In the lab, InTe (Fm-3m) shows a volume of 29.22 Å³/atom (diffraction). Within B3LYP, indium(II) telluride (space group Fm-3m, No. 225) is found to have a volume per atom of 32.6 Å³/atom.
Ra₂Fe(HP₂O₇)(P₂O₇) (space group P1, No. 1) was studied in r²SCAN+U, where its volume per atom equals 13.4 Å³/atom.
ScNb₄Ru₅ (space group P4/mmm, No. 123) was studied in r²SCAN, where its volume per atom equals 15.9 Å³/atom.
Within r²SCAN+rVV10, KWO3 (space group Pm-3m) is found to have a volume per atom of 12.0 Å³/atom.
Fe₃SnSe₂ (space group P6₃/mmc, No. 194) was studied in rVV10, where its volume per atom equals 19.3 Å³/atom.
V₂NbGa₂ (space group P4/mbm, No. 127) (-0.8% uniaxial strain along [110]) was studied in r²SCAN, where its volume per atom equals 14.8 Å³/atom.
Y₂CuSn (space group Amm2, No. 38) was studied in r²SCAN, where its volume per atom equals 25.1 Å³/atom.
Experimentally, CH3N3O2S (P-1) at ambient pressure has a volume of 11.45 Å³/atom (120 K, diffraction). CH₃N₃O₂S (space group P-1, No. 2) (at 1 GPa) was studied in HSE06+D3(BJ), where its volume per atom equals 10.6 Å³/atom.